Calculated properties

r2SCAN run on indium gallium aluminum arsenide InGa₂AlAs₄ (P4̄2m, tetragonal) finished: volume = 24.1 Å³ per atom
PBEsol run on Si₄Ge₃Sn (Cm, monoclinic), -1% biaxial strain in the (001) plane finished: volume = 23.0 Å³ per atom
r2SCAN+rVV10 run on rubidium yttrium plutonium selenide Rb₃YPu₂Se₆ (C2/m, monoclinic) finished: volume = 31.2 Å³ per atom
PET-OMat-S (machine-learned potential) run on tetragonal molybdenum dioxide, +1.5% biaxial strain in the (110) plane finished: volume = 12.3 Å³ per atom [measured: unstrained MoO2 (P42/mnm): volume 11.02 Å³/atom (diffraction)]
HISS run on lanthanum ruthenium silicide LaRuSi₃ (Fmm2, orthorhombic) finished: volume = 17.7 Å³ per atom
r2SCAN+SOC run on Zr2PtCuAl4 (Amm2) finished: volume = 16.6 Å³ per atom
OFR2 run on skutterudite rhodium triantimonide finished: volume = 24.8 Å³ per atom [measured: volume 24.59 Å³/atom (diffraction)]
PET-OMAD-S (machine-learned potential) run on GaAl2NP2 (P3m1), +1% biaxial strain in the (0001) plane finished: volume = 17.1 Å³ per atom
r2SCAN+rVV10 run on ZnSnBiSb (R3m) finished: volume = 32.5 Å³ per atom
r2SCAN run on yttrium iron platinum silicide Y₂FePt₃Si₄ (P4̄m2, tetragonal) finished: volume = 16.8 Å³ per atom
r2SCAN+rVV10 run on lead indium selenide PbInSe₂ (Cm, monoclinic) finished: volume = 29.3 Å³ per atom
r2SCAN run on scandium tungsten nitride ScWN₃ (Ama2, orthorhombic) finished: volume = 13.2 Å³ per atom